Formula	Space group	System	observed	Functional	Remark	Highest zone-center phonon [cm⁻¹]
CN2NbZr2	P3m1, no. 156	-	-	PET-OMAD-S (machine-learned potential)	without LO-TO splitting	619
In4PAs3	R3m	-	-	MACE-MPA-0 (machine-learned potential)	without LO-TO splitting	302
AgCl4OTa	C2, no. 5	-	-	r2SCAN+rVV10	without LO-TO splitting	498
HfN4Nb2W	P-6m2, no. 187	-	-	PBEsol	without LO-TO splitting	653
N4Ta3V	P-6m2, no. 187	-	-	PBEsol	without LO-TO splitting	644
CHfNTi	P4/mmm, no. 123	-	-	r²SCAN	without LO-TO splitting	638
HfNiSn half-Heusler	-	4 GPa	-	PBEsol	without LO-TO splitting	242
HfSiW	P3m1, no. 156	-	-	r²SCAN	without LO-TO splitting	433
C2MoV	R-3m, no. 166	-	-	PET-MAD-S 1.6 (machine-learned potential)	without LO-TO splitting	680
FeSi-type OsSi	P213, no. 198	-	-	PBEsol	without LO-TO splitting	478
L10 AuCu	P4/mmm, no. 123	-	-	PET-OMAD-S (machine-learned potential)	without LO-TO splitting	198
fluorite-type Cl2Sr	-	-	-	PBEsol	without LO-TO splitting	180
cubic diamond (C)	-	(001) in-plane biaxial strain of -2%	unstrained C (diamond, Fd-3m): highest zone-centre phonon 1332 cm⁻¹ (single crystal, T2g, Raman)	PBEsol	without LO-TO splitting	1356
BrCs2I3	C2/m, no. 12	-	-	r2SCAN+rVV10	without LO-TO splitting	138
vacancy-ordered double perovskite Br6Rb2Sn	-	-	-	PBEsol	without LO-TO splitting	211
Na2CuSbS4	I-42m	-	-	r²SCAN	without LO-TO splitting	381
C2NTaTi2	P-3m1, no. 164	-	-	PBEsol	without LO-TO splitting	671
LiScTe2	P-3m1, no. 164	-	-	r2SCAN+rVV10	without LO-TO splitting	316
rock salt CaS	-	4 GPa	CaS (Fm-3m) at ambient pressure: highest zone-centre phonon 232 cm⁻¹ (infrared spectroscopy)	PET-OMAD-S (machine-learned potential)	without LO-TO splitting	260
WC-type NNb	-	-	-	r²SCAN	without LO-TO splitting	535
AlB2-type B2Ti	P6/mmm, no. 191	+2.4% strain along [1-100], no Poisson relaxation	-	PBEsol	without LO-TO splitting	875
zinc blende BP	-	-	highest zone-centre phonon 794 cm⁻¹ (zinc blende, 300 K, Raman scattering)	PBEsol	without LO-TO splitting	810
Br5LiPb2	C2/c, no. 15	-	-	r2SCAN+rVV10	without LO-TO splitting	262
rock salt CaSe	-	6 GPa	CaSe (Fm-3m) at ambient pressure: highest zone-centre phonon 168 cm⁻¹ (single crystal, infrared reflection)	PBE+D3(BJ)	without LO-TO splitting	224
BiO8SmV2	I-4m2, no. 119	-	-	PBEsol	without LO-TO splitting	924
NbO5Ta	P-1, no. 2	-	-	r2SCAN+D4	without LO-TO splitting	949
Ga2NbRu	I-4m2, no. 119	-	-	PBEsol	without LO-TO splitting	243
LiPt2S3	P63mc	-	-	r2SCAN+rVV10	without LO-TO splitting	362
rock salt CV	-	-	-	PET-OMAD-S (machine-learned potential)	without LO-TO splitting	570
cubic O3Re	-	-2.25% strain along [110], no Poisson relaxation	-	PBEsol	without LO-TO splitting	788
PdAgSn2	P-3m1	-	-	PBEsol	without LO-TO splitting	193
Al2N	I41/amd, no. 141	-	-	PBEsol	without LO-TO splitting	667